* Ga2O3 in R-3, #148: DFT (r2SCAN) min. optical phonon freq. at Γ (imag. as negative) 141.8 1/cm, average linear thermal expansion coefficient at 300 K 5.182 ppm/°C, heat-capacity-weighted average of the mode Grüneisen parameters at 300 K 0.948, C_P(T = 300 K) 93.10 J/(mol K), third-law entropy at 298.15 K 84.75 J/(mol K); vs measured: Ga2O3 (C2/m): linear thermal expansion coefficient = 7 10⁻⁶/K, standard entropy = 85 J/(mol K) (298.15 K, evaluated compilation); Ga2O3 (monoclinic, C2/m): heat capacity = 92.11 J/(mol K) (298 K)
* CoIr2Al4 in R-3m, #166: DFT (r2SCAN) E_above_hull 53 meV/atom, atomization energy per atom 5.55 eV atom⁻¹, N(E_F) 0.45 per eV per atom, unrenormalised electronic heat capacity coefficient 7.42 mJ/(mol K²), ρ 9.10 g/cc, formation energy per atom including spin-orbit coupling -0.780 eV atom⁻¹